Within r²SCAN+rVV10, Cs3AsTe3 (C2/m, #12) is found to have a calculated smallest valence-to-conduction band separation at the same k-point of 1.50 eV and a calculated band gap with SOC of 1.38 eV.
Within HSE06, AcZrRuO6 (P312, #149) is found to have a calculated smallest valence-to-conduction band separation at the same k-point of 3.01 eV.
Within HSE06, Li2Al2Te3Se (C2, #5) is found to have a calculated smallest valence-to-conduction band separation at the same k-point of 3.13 eV, a calculated band gap with SOC of 2.93 eV and a calculated direct band gap with SOC of 2.93 eV.
Rb4HfO2(O2)2 (P21212) was studied in HSEsol, where its calculated smallest valence-to-conduction band separation at the same k-point equals 4.52 eV, its calculated band gap with SOC equals 4.50 eV, its ρ_calc equals 4.86 g/cm^3 and its E_compound − E_competing phases equals 92 meV per atom.
KNaMg2H2F4 (Cmmm, #65) was studied in HSE06, where its calculated smallest valence-to-conduction band separation at the same k-point equals 6.95 eV.
Tl3VF6 (R-3m, #166) was studied in GW (G0W0@r²SCAN), where its calculated smallest valence-to-conduction band separation at the same k-point equals 4.19 eV, its separation of the spin-resolved valence band edges Ev↑ and Ev↓ equals 2.77 eV, its magnitude of the conduction-band-edge exchange splitting equals 0.00 eV, its QP weight at the VBM equals 0.73 and its renormalisation factor Z at the conduction-band minimum equals 0.72.
Cu4VO4 (P21/m) was studied in HSE06, where its calculated smallest valence-to-conduction band separation at the same k-point equals 2.16 eV and its ρ_calc equals 6.09 g/cm^3.
K6Tl2Sb3 (C2/c, #15) was studied in HSE06, where its calculated smallest valence-to-conduction band separation at the same k-point equals 0.59 eV, its calculated band gap with SOC equals 0.47 eV and its calculated direct band gap with SOC equals 0.55 eV.
Ga5Al10Sb8As7 (C2, #5) was studied in HSE06, where its calculated smallest valence-to-conduction band separation at the same k-point equals 1.80 eV.
Within HSE06, SbP4O12 (P-1, #2) is found to have a calculated smallest valence-to-conduction band separation at the same k-point of 3.64 eV, a calculated band gap with SOC of 3.58 eV and a calculated direct band gap with SOC of 3.63 eV.
Within HSE06+D3, MnTe (manganese telluride) (F-43m, #216) is found to have a calculated smallest valence-to-conduction band separation at the same k-point of 2.77 eV, a calculated band gap with SOC of 2.62 eV and a ρ_calc of 4.97 g/cm^3. When MnTe (hexagonal, P63/mmc) is measured, the density is 6 g/cm³ (298 K). When MnTe (zincblende, F-43m) is measured, the band gap is 3.2 eV (film, s-p bandgap, MBE epilayer, optical reflectance) and the band gap is 3.2 eV (film).
Within HSE06, SnS2 (tin disulfide) (Fd-3m, #227) is found to have a calculated smallest valence-to-conduction band separation at the same k-point of 2.20 eV, a calculated band gap with SOC of 2.07 eV and a calculated direct band gap with SOC of 2.18 eV. Experiment gives SnS2 (P-3m1) a smallest direct gap of 2.88 eV (optical measurement) and a band gap of 2.28 eV (single crystal, XPS and inverse photoemission).
CsFeSbF6 (P1, #1) was studied in HSE06, where its calculated smallest valence-to-conduction band separation at the same k-point equals 4.09 eV and its calculated band gap with SOC equals 4.05 eV.
C36H24N6O8S4Zn2 (P-1, #2) was studied in HSE06, where its calculated smallest valence-to-conduction band separation at the same k-point equals 3.84 eV and its calculated band gap with SOC equals 3.84 eV.
CsRbAu2 (Amm2, #38) was studied in HSE06, where its calculated smallest valence-to-conduction band separation at the same k-point equals 0.32 eV, its calculated band gap with SOC equals 0.23 eV and its calculated direct band gap with SOC equals 0.32 eV.
Within HSE06, HgIn4I2Cl2 (C2/m, #12) is found to have a calculated smallest valence-to-conduction band separation at the same k-point of 0.90 eV, a calculated band gap with SOC of 0.17 eV and a calculated direct band gap with SOC of 0.78 eV.
C6H8Cl2N4 (C2/c, #15) was studied in HSE06, where its calculated smallest valence-to-conduction band separation at the same k-point equals 4.66 eV and its calculated band gap with SOC equals 4.66 eV.
Within r²SCANh, alpha-germanium selenide (Pnma, #62) (on the r2SCAN+rVV10 structure) is found to have a calculated smallest valence-to-conduction band separation at the same k-point of 1.48 eV. Experiment gives GeSe (Pnma) a smallest direct gap of 1.15 eV (single crystal, room-temperature absorption).
Within r²SCAN+rVV10, BiTi2O6 (C2/m, #12) is found to have a calculated smallest valence-to-conduction band separation at the same k-point of 0.68 eV.
Within HSE06, rocksalt lithium fluoride is found to have a calculated smallest valence-to-conduction band separation at the same k-point of 11.67 eV and a calculated band gap with SOC of 11.65 eV. When LiF (Fm-3m) is measured, the band gap is 13.7 eV (rock salt, mostly low-temperature values) and the band gap is 14.0 eV.
Within HSE06, PaNbO5 (P2221, #17) is found to have a calculated smallest valence-to-conduction band separation at the same k-point of 4.01 eV, a calculated band gap with SOC of 3.99 eV and a calculated direct band gap with SOC of 3.99 eV.
Within HSE06, TlAgV2O6 (C2/c, #15) is found to have a calculated smallest valence-to-conduction band separation at the same k-point of 3.61 eV, a calculated band gap with SOC of 3.54 eV and a calculated direct band gap with SOC of 3.57 eV.
C12H16Cl2O3S (P-1) was studied in HSE06, where its calculated smallest valence-to-conduction band separation at the same k-point equals 5.12 eV and its calculated band gap with SOC equals 5.04 eV.
oxammite ((NH4)2C2O4·H2O) was studied in HSE06, where its calculated smallest valence-to-conduction band separation at the same k-point equals 5.08 eV and its calculated band gap with SOC equals 5.08 eV.